formula  symmetry  case  method  remark  result  measured
Mg-Ta-Ir compound Mg3TaIr4  #123  -  r2SCAN  -  states at Fermi level with spin-orbit coupling 0.20 per eV per atom; cohesive energy with spin-orbit coupling 5.38 eV/atom  -
NaSF5  #62  -  r2SCAN  -  nearest neighbours (S–F) 1.60 Å; nearest neighbours (Na–F) 2.27 Å  -
Mg-Ni-Ga compound Mg5Ni2Ga12  #65  -  r2SCAN  -  mean Bader basin volume (Mg) 6.4 Å³; mean Bader basin volume (Ni) 14.7 Å³; mean Bader basin volume (Ga) 21.4 Å³  -
NaLi2BP2O8  P-1  -  r2SCAN  -  strongest infrared line 1029 cm-1; strongest infrared line's intensity 1997 km/mol; total infrared intensity 9420 km/mol; highest polar longitudinal frequency 1286 cm-1  -
Cr3Si-type Mo3Sn  -  Na_Sn, substitution level 1/8  r2SCAN  -  lattice constant a 5.085 Å; mean distance from the doped site to its 12 nearest neighbours 2.818 Å; change in volume per atom -0.506 %  -
Np-Ni-Hg compound NpNi4Hg  #216  -  r2SCAN  -  states at Fermi level with spin-orbit coupling 0.48 per eV per atom  -
Mo-Ru compound MoRu  #65  -  r2SCAN  -  states at the Fermi level 0.47 per eV per atom  -
Mg-Ir-Ag compound Mg8Ir2Ag  #12  -  r2SCAN  -  resistivity times mean free path along worst axis 17.8 ×10⁻¹⁶ Ω m²  -
KRbBi2S4  C2  -  r2SCAN  -  lowest optical phonon at the zone centre (negative if imaginary) 47.11 cm⁻¹  -
Nb-Ni compound NbNi2  #191  -  RPA@r2SCAN  -  energy of formation -0.09 eV per atom  -
barium titanium niobium oxide Ba7Ti2Nb4O21  #166  -  r2SCAN  -  rms displacement along one axis at 0 K (Ba) 0.036 Å; rms displacement along one axis at 0 K (Ti) 0.038 Å; rms displacement along one axis at 0 K (Nb) 0.032 Å; rms displacement along one axis at 0 K (O) 0.059 Å  -
Mg3HfTi2N6  C2/m  holes  r2SCAN+SOC  The undoped crystal's own electrons and holes change the coefficient by 10 μV/K or more up to 10¹⁹ per cm³ at 900 K, and the second set's often at heavier doping and lower temperature too. Those values hang on the gap, and on giving electrons and holes the same relaxation time. r2SCAN usually makes a gap too narrow. HSE06 gives these bands a gap of 1.49 eV  Seebeck coefficient at 300 K (doping 1e+18 per cm³) 492 μV/K; Seebeck coefficient at 300 K (doping 1e+19 per cm³) 300 μV/K; Seebeck coefficient at 300 K (doping 1e+20 per cm³) 136 μV/K; Seebeck coefficient at 300 K (doping 1e+21 per cm³) 68 μV/K  -
SrLa2S2F4  #139  +1% (001) biaxial strain  HSE06  -  lattice constant a 4.095 Å; lattice constant c 19.61 Å; density 5.105 g/cm³; mean distance to the nearest neighbour 2.612 Å; shortest distance from S to its first shell of neighbours 2.896 Å; longest distance from S to its first shell of neighbours 3.175 Å  -
Zr-Pd-Bi compound Zr3Pd4Bi4  #121  n-type conduction  r2SCAN+SOC  The undoped crystal's own electrons and holes change the coefficient by 10 μV/K or more up to 10¹⁸ per cm³ at 600 K and up to 10¹⁹ at 900 K, and the second set's often at heavier doping and lower temperature too. Those values hang on the gap, and on giving electrons and holes the same relaxation time. HSE06 gives these bands a gap of 0.54 eV  highest power factor over relaxation time (with a coefficient of at least 100 microvolt per K, 300 K) 2.5 ×10¹⁰ W/(m K² s)  -
cesium potassium dysprosium chloride Cs2KDyCl6  #225  -  r2SCAN+rVV10  -  distance to the next valence band 0.00 eV  -
Sb3GaN2As2  #38  lattice fixed to that of In3GaN2As2  r2SCAN  -  theoretical band gap 0.00 eV  -
NiIr2F9  P321  (01-12) surface, ending in half a plane of NiF over F  r2SCAN  -  tensile surface stress averaged over directions 0.5 N/m  -
orthorhombic Ca2Si  Pnma  -  HSE06+D3  -  volume 25.9 Å³ per atom  -
Sr-Ag-Au-Zn compound Sr2AgAu4Zn3  #115  -  r2SCAN  -  states at Fermi level with spin-orbit coupling 0.43 per eV per atom  -
YbSeO4  #63  -  r2SCAN  -  states at the Fermi level 0.50 per eV per atom  -
V2NiAu  P4/mmm  -  r2SCAN  -  shear modulus 69.8 GPa; Young's modulus 183 GPa; Poisson ratio 0.31; density 10.9 g/cm³; hydrostatic bulk modulus 162 GPa; universal anisotropy index 5.5  -
barium strontium gold phosphide BaSrAu2P2  #164  -  r2SCAN  -  mean Bader charge (Ba) 1.37 e; mean Bader charge (Sr) 1.48 e; mean Bader charge (Au) -0.59 e; mean Bader charge (P) -0.84 e  -
barium magnesium telluride BaMgTe2  #62  V_Mg  r2SCAN+rVV10 with HSE06 band edges  -  zero phonon line (electron capture at charge -1) 1.30 eV  -
tetragonal V5Si3  -  -  revPBE+D3  -  spin moment of V 0.00 μB  -
Sm2O3  C2/m  -  vdW-DF2  -  energy of formation -3.75 eV per atom  formation enthalpy -3.779 eV/atom (powder, 298.15 K, assessed combustion and solution calorimetry)
Tb3Si2O6Cl5  #12  -  r2SCAN  -  distance to the next valence band 0.01 eV  -
Mn-Ru compound Mn8Ru  #139  -  r2SCAN  -  mean Bader basin volume (Mn) 13.3 Å³; mean Bader basin volume (Ru) 18.5 Å³  -
Sc3GeN2  #194  As_N, substitution level 1/12  r2SCAN+D3(BJ)-ATM  doubtful: it includes the strain energy of another functional's geometry  substitution energy 3.39 eV  -
Ca2PdAu3Al2  P3m1  -  PBEsol  -  lowest optical phonon at the zone centre (negative if imaginary) 56.02 cm⁻¹  -
Sc2MnPdC  P4/mmm  -  r2SCAN  -  volume 15.6 Å³ per atom  -
alpha-quartz SiO2  P3221  S on O's site next to a vacancy of O  r2SCAN  -  binding energy (positive if they attract) (S_O(0) + v_O(0) → S_O–v_O(0)) 0.43 eV; binding energy (positive if they attract) (S_O(0) + v_O(-1) → S_O–v_O(-1)) 0.62 eV  -
copper uranium iodide CuUI6  #5  -  HSE06  -  theoretical band gap 1.38 eV  -